{"formula": "RbKSiSe3", "sg": "C2/m, monoclinic", "xc": "r2SCAN+rVV10", "electron mass (at 21° from [101]) [m_e]": 0.61, "electron mass (along b) [m_e]": 0.62, "electron mass (along [10−1]) [m_e]": 2.5}
{"formula": "dwornikite (NiSO4·H2O)", "xc": "vdW-DF2, Reuss's bound, as under hydrostatic pressure", "bulk modulus [GPa]": 58, "experiment": "bulk modulus 60 GPa (monoclinic kieserite type (alpha), high-pressure crystallography)"}
{"formula": "LaHf2N3", "sg": "P-3m1", "xc": "r²SCAN", "field gradient Vzz (La) [×10²¹ V/m²]": -25.0, "field gradient's asymmetry (La)": 0.00, "quadrupole coupling size (La) [MHz]": 125, "highest NQR line (La) [MHz]": 26.7, "field gradient Vzz (Hf) [×10²¹ V/m²]": 7.89, "field gradient's asymmetry (Hf)": 0.00}
{"formula": "Mo2TaNbAs6", "sg": "Cm, monoclinic", "xc": "r²SCAN", "density [g/cm³]": 8.230, "mean distance to the nearest neighbour [Å]": 2.526, "lattice constant a [Å]": 13.92, "lattice constant b [Å]": 3.308, "lattice constant c [Å]": 10.03, "β of the conventional cell [°]": 126.9}
{"formula": "KSmGeSe4", "sg": "P21, monoclinic", "xc": "r2SCAN+rVV10", "nearest neighbours (Ge–Se) [Å]": 2.32, "nearest neighbours (Sm–Se) [Å]": 2.96, "nearest neighbours (K–Se) [Å]": 3.30}
{"formula": "FrLi2H3", "sg": "Cmcm, orthorhombic", "xc": "r²SCAN", "mean Bader charge (Fr) [e]": 0.80, "mean Bader charge (Li) [e]": 0.86, "mean Bader charge (H) [e]": -0.84}
{"formula": "RbKZnSn", "sg": "P21/m, monoclinic", "case": "+3.6% biaxial strain in the (001) plane, other dimensions held", "xc": "r²SCAN", "lowest optical phonon at the zone centre (negative if imaginary) [cm⁻¹]": 37.75}
{"formula": "single-layer phosphorene contacted by TiTe2", "xc": "r2SCAN+rVV10", "unrelaxed work of separation [J/m²]": 0.298, "spacing [Å]": 3.55, "work function of the contact [eV]": 5.02, "change of vacuum level on adding the sheet [eV]": 0.0142}
{"formula": "Ba2MgSe3", "sg": "Pnma, orthorhombic", "xc": "r2SCAN+rVV10", "energy above hull [meV/atom]": 0.0, "cohesive energy [eV/atom]": 4.49, "density [g/cm³]": 4.85}
{"formula": "Pt2In2O7", "sg": "Fd-3m, cubic", "case": "hole carriers", "xc": "r2SCAN+SOC", "Seebeck coefficient at 900 K (doping 1e+18 per cm³) [μV/K]": 795, "Seebeck coefficient at 900 K (doping 1e+19 per cm³) [μV/K]": 596, "Seebeck coefficient at 900 K (doping 1e+20 per cm³) [μV/K]": 400, "Seebeck coefficient at 900 K (doping 1e+21 per cm³) [μV/K]": 215}
{"formula": "GaH2P3O10·2H2O", "sg": "P2/c, monoclinic", "case": "hole carriers", "xc": "r2SCAN+SOC", "remark": "The holes are so heavy that they may hop rather than move in bands, which the calculation assumes", "highest power factor over relaxation time (300 K) [×10¹⁰ W/(m K² s)]": 5.9}
{"formula": "MoW3S7Te", "sg": "P3m1, trigonal", "xc": "SCAN+rVV10", "electron effective mass [electron masses]": 0.39}